Task: estimate the optB88-vdW result for Hf2NbS10Zr2 in No. 156.
Answer: mean density of states in a window of roughly ±0.4 eV centred on EF 0.217 states/eV per atom

Task: estimate the GW (G0W0@r²SCAN) result for La2Bi2Ti3O12 in Fmm2.
Answer: calculated VBM–CBM gap 4.0 eV

Q: What does r²SCAN give for BiGaIn4 in No. 71?
A: The unscreened Drude ħω_p is 5.53 eV, the smallest eigenvalue of the unscreened plasma frequency tensor is 5.01 eV, the ħω of the lowest plasmon is 11.28 eV, the −ε1/ε2 at 633 nm is 1.2, the solar energy absorption of an opaque layer is 18 % and the T_vis of a 10 nm film is 12 %.

Task: estimate the HSE06 + SOC result for Ag2MgSnTe4 in No. 121.
Answer: intrinsic conductivity per unit relaxation time (σ/τ) at T = 600 K 0.0048 ×10¹⁸ per Ω m s and intrinsic conductivity per unit relaxation time (σ/τ) at T = 900 K 0.076 ×10¹⁸ per Ω m s

Q: What does r²SCAN give for F6Li2Pt in No. 225?
A: The V/N is 13 A^3/atom.
As measured, F6Li2Pt (P21/c) has a volume of 11.02 Å³/atom (diffraction).

Q: What does r²SCAN give for TeTi in No. 187?
A: The 589 nm reflectivity is 45.02 %, the RI at 589 nm is 3.444, the extinction coefficient k at 589 nm is 2.304, the RI at 193 nm is 1.704 and the extinction coefficient k at 193 nm is 1.927.

Task: estimate the BEEF-vdW result for the point defect V_P⁰ in GeP2Se3Y6 in No. 2 (36 atoms per supercell, pure elements as reference) (remark: doubtful: it includes the strain energy of another functional's geometry).
Answer: defect formation energy 4.1 eV

Task: estimate the GW (G0W0@r²SCAN) result for high quartz (O2Si).
Answer: calculated direct band gap 9.69 eV, Z(VBM) 0.82 and renormalisation factor Z at the conduction-band minimum 0.88
Measurements on O2Si (P42/mnm) find an optical gap of 8.75 eV (single crystal, 290 K, optical absorption threshold).

Task: estimate the HSE06 result for Ba2NpCl8 in C2/m.
Answer: calculated direct band gap 2.79 eV

Q: What does r²SCAN give for Au2AlSn in P21/m?
A: The reflectance (λ = 450 nm) is 72 %, the reflectance (λ = 550 nm) is 74 %, the reflectance (λ = 633 nm) is 74 % and the reflectance (λ = 650 nm) is 74 %.

Q: What does r²SCAN give for B6Nb3Ta2 in No. 65?
A: The unscreened Drude ħω_p is 5.11 eV, the smallest eigenvalue of the unscreened plasma frequency tensor is 4.86 eV, the ħω of the lowest plasmon is 23.36 eV, the −ε1/ε2 at 633 nm is 0.04, the solar energy absorption of an opaque layer is 41 % and the T_vis of a 10 nm film is 24 %.

Task: estimate the r²SCAN+rVV10 result for Al0.68Si0.32O1.66 glass (remark: a learned potential made the glass).
Answer: ρ 2.85 g/cm³

Q: What does r²SCANh give for O5SbV in No. 9 (remark: without LO-TO splitting)?
A: The highest phonon wavenumber at q = 0 (without LO–TO splitting) is 1104 cm^-1.

Task: estimate the r²SCAN result for Sc2Zn5Zr in No. 38.
Answer: bare plasma frequency ωpl 3.17 eV, Fermi velocity vF (rms) 3.53 ×10⁵ m/s, product of resistivity and mean free path 19.0 ×10⁻¹⁶ Ω m², lowest plasma frequency ωp 2.61 eV, max. plasma freq. 3.50 eV and resistivity scaling figure of merit ρλ for the best axis 14.0 ×10⁻¹⁶ Ω m²

Q: What does r²SCAN give for AuPt2Y2 in No. 127?
A: The bulk elastic modulus is 114 GPa.

Q: What does r²SCAN+rVV10 shifted to the HSE06 gap give for C18H12Br2O2 in No. 4?
A: The refractive index at 589 nm in a direction 36° from the a axis is 1.72, the nb(589 nm) is 2.30 and the refractive index at 38° from [001] at a wavelength of 589 nm is 2.50.